Calculated properties

crystal & symmetry & system & experiment & functional & remark & result \\
\hline
KH$_2$PO$_3$S & Cm & - & - & r²SCAN & - & magnetic moment 0.0 μB per atom \\
Han purple & Pmmm & - & - & r²SCAN & the magnetic order is undecided & magnetic moment 0.1 μB per atom \\
Sn$_2$AcBr$_7$ & Cmc2$_1$ & - & - & r2SCAN+rVV10 & - & volume 32 Å³ per atom \\
LiPaN2 & I41/amd & - & - & r²SCAN & - & magnetic moment 0.0 μB per atom \\
MnLaSbO & P4/nmm & - & - & r²SCAN & - & calculated band gap 0.7 eV \\
ordered CdS$_{0.6}$Te$_{0.4}$ & I$\bar{4}$m2 & - & - & GGA-PBE & - & formation energy -0.5 eV per atom \\
Na$_6$As$_2$S$_7$ & R3 & - & - & r²SCAN & - & density 2.48 g/cm³; energy above competing phases 18 meV/atom; cohesive energy 3.14 eV/atom \\
lanthanum bismuthide & Fm$\bar{3}$m & - & - & GGA-PBE & - & density 7.82 g/cm³; energy above competing phases -199 meV/atom; cohesive energy 4.45 eV/atom; states at Fermi level 0.13 per eV per atom \\
TlCdF3 & P4mm & - & TlCdF3 (perovskite (cubic), Pm-3m): density = 7.309 g/cm³ (298 K, X-ray) & r²SCAN & - & density 7.22 g/cm³; energy above competing phases 6 meV/atom; cohesive energy 3.41 eV/atom \\
strontium monosilicide & Cmcm & - & - & GGA-PBEsol & - & elastic Debye temperature 334.1 K \\
FeF4 & Cmce & - & - & r2SCAN+U & - & magnetisation 0.00 T; lead of parallel spins over the best other order -17 meV per magnetic atom \\
perovskite potassium zinc fluoride & - & - & highest zone-centre phonon = 408.1 cm⁻¹ (single crystal, infrared reflectivity at room temperature) & GGA-PBE & without LO-TO splitting & highest zone-center phonon 386 cm⁻¹ \\
Pt$_5$Pr$_4$Sr & Cmcm & - & - & r2SCAN+rVV10 & - & volume 25 Å³ per atom \\
ThClF$_3$ & Pnma & - & - & r2SCAN+rVV10 & - & volume 16 Å³ per atom \\
ordered MnSe$_{0.8}$S$_{0.2}$ & R$\bar{3}$m & - & - & r2SCAN+rVV10, averaged at 300 K & - & mean hole mass 0.41 mₑ \\
AgScSe$_2$ & P$\bar{3}$m1 & -0.75% biaxial strain in the (0001) plane & - & rev-vdW-DF2 & - & volume 22 Å³ per atom \\
zinc blende beryllium telluride & - & - & - & PBE+D4 & - & volume 22 Å³ per atom \\
ordered In$_{0.5}$Al$_{0.5}$O & I$\bar{4}$2d & - & - & HSE06 & - & magnetic moment 0.0 μB per atom \\
NiLi$_2$H$_4$ & P4/mmm & - & - & GGA-PBEsol & - & phonon-limited resistivity at 300 K along the best direction 2.39 μΩ cm; Drude lifetime of the electrons at 300 K 66.3 fs; plasma energy in PBEsol 3.63 eV; phonon-limited resistivity at 77 K by Ziman's formula 0.22 μΩ cm; rise of the phonon-limited resistivity with temperature at 300 K 0.61 % per K \\
TaNb2B6 & R-3m & - & - & PET-OMAD-S (machine-learned potential) & - & shear modulus (Hill average) 186.3 GPa; Young's modulus (Hill average) 450.5 GPa; highest zone-centre vibration of the computed cell 778.0 cm⁻¹; energy of mixing from TaB2 and NbB2 in the P6/mmm structure -4.716 meV/atom; Poisson's ratio (Hill average) 0.209; longitudinal speed of sound in a polycrystal 7.601 km/s \\
Pt$_3$SSe$_5$ & Cm & atomically thin sheet, 2 layers & - & LDA & - & cleavage energy 0.5 J/m² \\
rock-salt SrTe & Fm-3m & (110) surface, 4.7 Å film & SrTe (Fm-3m): surface electron affinity = 2.4 eV (temperature dependence of conductivity and thermionic emission) & GGA-PBEsol & - & surface electron affinity 2.3 eV \\
zirconium diphosphide & Pnma & - & - & r2SCAN, from the optical spectrum & - & plasma energy of the free electrons 2.25 eV \\
příbramite (copper antimony diselenide) & Pnma & -3% biaxial strain in the (010) plane & unstrained CuSbSe2 (Pnma): band gap = 1.09 eV & HSE06+D3(BJ) & - & calculated band gap 1.1 eV \\
ordered Al$_{0.75}$Ga$_{0.25}$As & P$\bar{4}$3m & - & - & GGA-PBEsol & - & longitudinal speed of sound in a polycrystal 5.529 km/s; transverse speed of sound in a polycrystal 3.132 km/s; elastic Debye temperature 365.3 K \\
beta-Y2Si2O7 & C2/m & (110) surface, 10.7 Å film & - & PBE0@PBE & - & calculated band gap 6.7 eV \\
Cs$_2$NO$_2$Cl & Pmc2$_1$ & - & - & HSE06+D3 & - & formation energy -1.4 eV per atom \\
zinc blende gallium phosphide & F$\bar{4}$3m & - & volume = 20.24 Å³/atom (diffraction) & GGA-PBEsol & - & volume 20 Å³ per atom \\
wurtzite ZnO & P63mc & +2.4% biaxial strain in the (0001) plane & unstrained ZnO (wurtzite, P63mc): hole mass = 0.59 m_e & WC & - & hole mass (harmonic mean over directions) 0.389 m_e; energy relative to the unstrained cell 7.994 meV/atom; mean in-plane stress, positive in tension 4.684 GPa \\
rock salt zirconium carbide & Fm$\bar{3}$m & - & a = 4.693 Å (fcc), density = 6730 kg/m³ & GGA-PBEsol & - & lattice constant a 4.672 Å; density 6.726 g/cm³; mean distance to the nearest neighbour 2.336 Å; shortest distance from C to its first shell of neighbours 2.336 Å; longest distance from C to its first shell of neighbours 2.336 Å \\
EuO$_2$H$_2$I & P2$_1$/m & - & - & r²SCAN & - & calculated band gap 0.0 eV \\
calcium carbide & I4/mmm & - & CaC2 (P-1): volume = 16.32 Å³/atom (diffraction) & PET-OMAD-S (machine-learned potential) & - & volume 15 Å³ per atom \\